DFT results

DFT-HSE06 gives ordered In0.5Al0.5S (space group C2/c) a calculated band gap E_g of 1.14 eV.
DFT-HSE06 gives InB3O6 (space group C2) a calculated smallest direct gap of 5.246 eV.
DFT-PBEsol gives TaC on twelve Al–N bilayers on +0%-strained GaN with In in plane 2 of the channel (remark: planes in order from the GaN) a sheet carrier density n_s of 21.7 10¹²/cm², an avg. barrier height of 1.99 eV, a minimum intralayer buckling δ_min of the nitride planes of 0.56 angstrom, a depth of the 2DEG in the channel of 3.62 angstrom and a subband splitting ΔE of 0.836 eV.
DFT-PBE predicts that NiScC2 (space group P4/nmm) has a D_calc of 5.13 g/cc, a formation energy ΔE_cp relative to the most competing phases of 44 meV per atom, an E_coh of 6.44 eV per atom and a density of states at the Fermi level of 0.47 per eV per atom.
r2SCAN+rVV10 with independent particles and HSE06's gap, at 589 nm predicts that Ta2Hg3O2F8 (space group P21/c) has a birefringence at 589 nm (if below the direct band gap) of 0.813 and a n at 589 nm (for ħω < direct E_g) of 2.16.
DFT-r2SCAN gives LuCu6O8Cl (space group Fm-3m) a site magnetic moment (max.) of 0.54 Bohr magnetons, a saturation magnetic polarisation J_s of 0.12 T, a spin polarization ratio at the Fermi energy (absolute value) of 98 % and an energy gain of the FM state over the most stable alternative spin configuration of -5 meV per magnetic atom.
PET-OMat-S+D3(BJ) (machine-learned potential) predicts that a 2D sheet of ε-GaTe (3-layer stack) has a cleavage energy of 0.32 J/m2.
r2SCAN+rVV10 predicts that a 2D sheet of BN (space group P-6m2) (1 monolayer) has a cleavage energy of 0.35 J/m2.
DFT-r2SCAN gives Ga3CuLu (space group Cmcm) a formation energy of -0.45 eV per atom.
DFT-r2SCAN predicts that Sn4CuIr2P (space group I-42m) has a D_calc of 7.66 g/cc, a formation energy ΔE_cp relative to the most competing phases of 658 meV per atom, an E_coh of 3.99 eV per atom and a density of states at the Fermi level of 0.44 per eV per atom.
PBE+D3(BJ) gives a sheet of HfSnSe4 (space group P2/m) (2 layers) a cleavage energy of 0.40 J/m2.
PBE0 predicts that LaMgAuSb2 (space group P3m1) has a formation energy of -0.86 eV per atom.
AM05 predicts that CuAlO2 (space group R-3m) has a V/N of 9.3 Å^3/atom. When CuAlO2 (R-3m) is measured, the volume is 10.04 Å³/atom (diffraction).
r2SCAN+rVV10 gives As2SeS2 (space group P21/c) a V/N of 24.5 Å^3/atom.
r2SCAN+rVV10 predicts that CsGeBrCl2 (space group Cm) has a pressure derivative of the average refractive index (dn/dP) of 198.35 10⁻³ per GPa, a highest photoelastic stress coefficient of 219.92 per TPa, a maximum acousto-optic figure of merit M_2 for longitudinal waves of 3370.6 10⁻¹⁵ s³/kg and a maximum n⁷p²/(ρv) for Brillouin scattering of 14926.9 10⁻⁹ m² s/kg.
DFT-PBEsol predicts that Ca2ZnN2 (space group I4/mmm) (+0.8% biaxial strain in the (001) plane) has an electron band mass of 1.26 m_e.